Computed values

compound & symmetry & theory & result & observed \\
\hline
hexagonal Zr6Si2B & P-62m & r2SCAN & E_above_hull 68 meV per atom; crystal binding energy relative to isolated atoms 6.18 eV/atom; density of states at the Fermi energy 0.80 per eV per atom; bare Sommerfeld coefficient 17.01 mJ/(mol K²); ρ 6.05 g/cm3 & - \\
orthorhombic BaNd2O4 & Pnma & r2SCAN & 50 K vibrational entropy 18.2 J/(mol K); 100 K vibrational entropy 58.8 J/(mol K); 200 K vibrational entropy 133.0 J/(mol K); 298 K vibrational entropy 190.4 J/(mol K); 600 K vibrational entropy 303.1 J/(mol K); 1000 K vibrational entropy 390.6 J/(mol K) & - \\
Pd7Au & Fm-3m & r2SCAN & E_above_hull 5 meV per atom; crystal binding energy relative to isolated atoms 4.04 eV/atom; density of states at the Fermi energy 1.23 per eV per atom; bare Sommerfeld coefficient 23.12 mJ/(mol K²); ρ 12.79 g/cm3; formation enthalpy with spin-orbit coupling -0.027 eV/atom & - \\
spinel LiTi2O4 & - & r²SCAN+DMFT at 600 K, paramagnetic & mass enhancement m*/m from DFT+DMFT 1.45; Sommerfeld parameter γ per f.u. in dynamical mean-field theory (DMFT) 12.4 mJ/(mol K²); largest DMFT instantaneous local moment m_inst along the spin quantisation axis 1.23 μ_B; largest PM-state long-lived site magnetic moment along one axis calculated with DMFT 0.19 μ_B; Eg (DMFT, paramagnetic) 0.0 eV & Sommerfeld coefficient = 19.18 mJ/(mol K²) (from 8 to 20 K, from the heat capacity, on a polycrystal) \\
monoclinic Zn2GaAl3 & C2/m & r2SCAN & E_above_hull 61 meV per atom; crystal binding energy relative to isolated atoms 2.70 eV/atom; density of states at the Fermi energy 0.34 per eV per atom; bare Sommerfeld coefficient 4.80 mJ/(mol K²); ρ 4.96 g/cm3 & - \\
Ca2CoNi3Ge4 & P-4m2 & r2SCAN & E_above_hull 29 meV per atom; crystal binding energy relative to isolated atoms 4.33 eV/atom; density of states at the Fermi energy 0.44 per eV per atom; bare Sommerfeld coefficient 10.3 mJ/(mol K²); ρ 6.25 g/cm3 & - \\
tetragonal Ta2VPtN & P4/mmm & r2SCAN & E_above_hull 54 meV per atom; crystal binding energy relative to isolated atoms 7.07 eV/atom; density of states at the Fermi energy 0.52 per eV per atom; bare Sommerfeld coefficient 6.10 mJ/(mol K²); ρ 14.73 g/cm3; formation enthalpy with spin-orbit coupling -0.864 eV/atom & - \\
tetragonal Co4Ni & I4/m & r2SCAN & CV,m at 50 K 19.5 J/(mol K); CV,m at 100 K 66.5 J/(mol K); CV,m at 200 K 105.0 J/(mol K); CV,m at 298 K 115.0 J/(mol K); CV,m at 600 K 122.0 J/(mol K); CV,m at 1000 K 124.0 J/(mol K) & - \\